Computed values

Task: estimate the an estimate of Ce³⁺'s light (PBEsol ΔSCF and a learned potential's force constants) result for C-type lutetium disilicate.
Answer: estimated Stokes shift for trivalent cerium 0.12 eV and est. emission FWHM per band (Ce³⁺ doublet, 300 K) 151 meV

Q: What does an estimate of Ce³⁺'s light (PBEsol ΔSCF and a learned potential's force constants) give for Cs2NaYI6 in P2_1/c, #14?
A: The estimated Stokes shift for trivalent cerium is 0.12 eV and the est. emission FWHM per band (Ce³⁺ doublet, 300 K) is 133 meV.

Task: estimate the an estimate of Ce³⁺'s light (PBEsol ΔSCF and a learned potential's force constants) result for X1-lanthanum monosilicate.
Answer: estimated Stokes shift for trivalent cerium 0.11 eV and est. emission FWHM per band (Ce³⁺ doublet, 300 K) 139 meV

Task: estimate the an estimate of Ce³⁺'s light (r2SCAN+U ΔSCF and a learned potential's force constants) result for cubic lutetium(III) oxide.
Answer: estimated Stokes shift for trivalent cerium 0.40 eV and est. emission FWHM per band (Ce³⁺ doublet, 300 K) 274 meV

Task: estimate the an estimate of Ce³⁺'s light (r2SCAN+U ΔSCF and a learned potential's force constants) result for SrLa2Sc2Al2SiO12 in I4_1/acd, #142.
Answer: estimated Stokes shift for trivalent cerium 0.34 eV and est. emission FWHM per band (Ce³⁺ doublet, 300 K) 253 meV

Task: estimate the an estimate of Ce³⁺'s light (r2SCAN+U ΔSCF and a learned potential's force constants) result for Lu(SeO3)F in P21/c.
Answer: estimated Stokes shift for trivalent cerium 0.36 eV and est. emission FWHM per band (Ce³⁺ doublet, 300 K) 250 meV

Q: What does an estimate of Ce³⁺'s light (PBEsol ΔSCF and a learned potential's force constants) give for LaMgGa3O7 in Cmm2, #35?
A: The estimated Stokes shift for trivalent cerium is 0.48 eV and the est. emission FWHM per band (Ce³⁺ doublet, 300 K) is 293 meV.